{"compound": "cubic Ag2O", "method": "r2SCAN+rVV10", "formation energy per atom [eV atom⁻¹]": -0.1, "measured": "formation enthalpy -31.05 kJ/mol (298.15 K)"}
{"compound": "LaRuC", "space_group": "P4/nmm, tetragonal", "method": "DFT-PBEsol", "formation energy per atom [eV atom⁻¹]": 0.0}
{"compound": "Li7F", "space_group": "P-3m1, trigonal", "method": "r2SCAN+rVV10, from the Fermi surface", "mean plasma energy ħω_p [eV]": 5.42}
{"compound": "Na2PtBr4", "space_group": "I4/m, tetragonal", "method": "DFT-r2SCAN", "electric field gradient Vzz at the Br site [10²¹ V/m²]": 38.14, "asymmetry parameter of the electric field gradient at the bromine site": 0.03, "⁷⁹Br NQR frequency [MHz]": 142.4, "⁷⁹Br quadrupolar coupling constant CQ [MHz]": 284.7}
{"compound": "BaZnAsP", "space_group": "Imm2", "method": "DFT-HSE06", "theoretical band gap [eV]": 0.4}
{"compound": "ordered Cd0.375Zn0.625S", "space_group": "P3m1, trigonal", "method": "Stillinger-Weber (force field)", "lowest ω_opt(Γ) (< 0 if imaginary) [cm⁻¹]": 31.78}
{"compound": "MgVIr2", "space_group": "Fm-3m, cubic", "method": "DFT-PBEsol", "remark": "the magnetic order is undecided", "net spin moment [μB per atom]": 0.2}
{"compound": "VNICl3", "space_group": "P-1", "method": "r2SCAN+D4", "net spin moment [μB per atom]": 0.0}
{"compound": "MgSiCSe", "space_group": "R3m, rhombohedral", "method": "DFT (LDA)", "remark": "doubtful: the gap is so narrow that the bands may be inverted", "hole effective mass (harmonic mean over directions) [m0]": 0.452}
{"compound": "CoVSiO5", "space_group": "Cc, monoclinic", "method": "r2SCAN+U", "ρ [g/cm^3]": 4.05}
{"compound": "CsPtF3", "space_group": "Pm-3m, cubic", "method": "DFT-r2SCAN", "net spin moment [μB per atom]": 0.0}
{"compound": "NbS2Br2", "space_group": "C2/m, monoclinic", "method": "r2SCAN+rVV10", "remark": "without LO-TO splitting", "highest Γ-point phonon frequency [cm⁻¹]": 595}
{"compound": "YSbTe", "space_group": "I4/mmm, tetragonal", "method": "DFT-PBEsol", "formation energy per atom [eV atom⁻¹]": -1.1}
{"compound": "RbInSn", "space_group": "P4/nmm", "method": "the RPA on formation and cohesion (on PBEsol's orbitals)", "cohesive energy E_coh from ACFDT-RPA [eV atom⁻¹]": 2.33}
{"compound": "CaNb4", "space_group": "P4/nmm", "system": "no spin", "method": "DFT-PBE", "formation energy per atom [eV atom⁻¹]": 0.2}
{"compound": "RaBaFe2O5", "space_group": "C2, monoclinic", "method": "r2SCAN+rVV10", "net spin moment [μB per atom]": 0.0}
{"compound": "Na4Ga3N3", "space_group": "P3m1, trigonal", "method": "DFT-r2SCAN", "formation energy per atom [eV atom⁻¹]": -0.3}
{"compound": "Pr3Ru3I", "space_group": "R-3m, rhombohedral", "method": "DFT-PBEsol", "ρ [g/cm^3]": 7.63, "electronic DOS g(EF) [per eV per atom]": 1.12}
{"compound": "W3Re2", "space_group": "R-3m, rhombohedral", "method": "DFT-r2SCAN", "density of states within about 0.2 eV of the Fermi energy [states/eV per atom]": 0.640, "G_Hill [GPa]": 171.4, "Young's modulus (Voigt–Reuss–Hill average) [GPa]": 440.9, "second-order elastic constant C11 [GPa]": 581.7, "second-order elastic constant C12 [GPa]": 247.8, "second-order elastic constant C13 [GPa]": 209.2}
{"compound": "BAlN2", "space_group": "P3m1, trigonal", "method": "DFT-PBEsol", "V/N [Å3/atom]": 8}
{"compound": "Ru2PtNi", "space_group": "P-6m2, hexagonal", "method": "SCAN", "V/N [Å3/atom]": 13}
{"compound": "LiBaSF", "space_group": "R-3m, rhombohedral", "method": "DFT-HSE06", "theoretical smallest direct gap [eV]": 4.74, "ρ [g/cm^3]": 3.75, "ΔE vs. competing phases [meV atom⁻¹]": 88}
{"compound": "TeSe2", "space_group": "C2, monoclinic", "method": "r2SCAN+D3", "ρ [g/cm^3]": 5.45, "ΔE vs. competing phases [meV atom⁻¹]": -5}
{"compound": "ZrNb2NiB4", "space_group": "Pmmm", "method": "DFT-r2SCAN", "V/N [Å3/atom]": 11}
{"compound": "FeCo2Pd", "space_group": "I-4, tetragonal", "method": "DFT-r2SCAN", "formation energy per atom [eV atom⁻¹]": 0.0}
{"compound": "Ca2BeSi3N6", "space_group": "P1, triclinic", "method": "DFT-PBE", "V/N [Å3/atom]": 11}
{"compound": "Au2InSn", "space_group": "P-6m2, hexagonal", "method": "DFT-PBEsol", "lowest ω_opt(Γ) (< 0 if imaginary) [cm⁻¹]": 57.75, "basal-plane resistivity due to electron-phonon scattering at 300 K [micro-ohm cm]": 10.11, "phonon contribution to the c-axis resistivity at 300 K [micro-ohm cm]": 16.93, "e-ph coupling constant": 0.454, "average distance an electron travels between collisions at 300 K [nm]": 10.99}
{"compound": "PdZrSe2S2", "space_group": "R-3m, rhombohedral", "system": "without spin polarization", "method": "r2SCAN+rVV10", "ρ [g/cm^3]": 5.14, "cohesive energy [eV atom⁻¹]": 4.70}
{"compound": "HfTiInC", "space_group": "P6_3mc, hexagonal", "method": "DFT-PBEsol", "formation energy per atom [eV atom⁻¹]": -0.7}
{"compound": "FeB-type LaSi", "method": "DFT-PBEsol", "ρ [g/cm^3]": 5.601, "average distance from each atom to its closest neighbor [Å]": 2.801, "a [Å]": 8.352, "lattice constant b [Å]": 3.961, "unit-cell parameter c [Å]": 5.987, "average distance from the La site to its 7 nearest neighbors [Å]": 3.168, "measured": "density 5.386 g/cm³ (orthorhombic, X-ray density), a = 8.392, b = 3.999, c = 6.062 Å (X-ray diffraction, on the paper's own axes)"}
{"compound": "Y2Pt3Si", "space_group": "P2_1, monoclinic", "method": "DFT-r2SCAN", "ρ [g/cm^3]": 11.37, "ΔE vs. competing phases [meV atom⁻¹]": 37, "cohesive energy [eV atom⁻¹]": 6.26, "electronic DOS g(EF) [per eV per atom]": 0.26}
{"compound": "LiGaSi2O6", "space_group": "C2, monoclinic", "method": "r2SCAN, an upper bound", "ferroelectric double-well depth [meV atom⁻¹]": 1.1, "energy barrier for polarization reversal [meV atom⁻¹]": 1.1}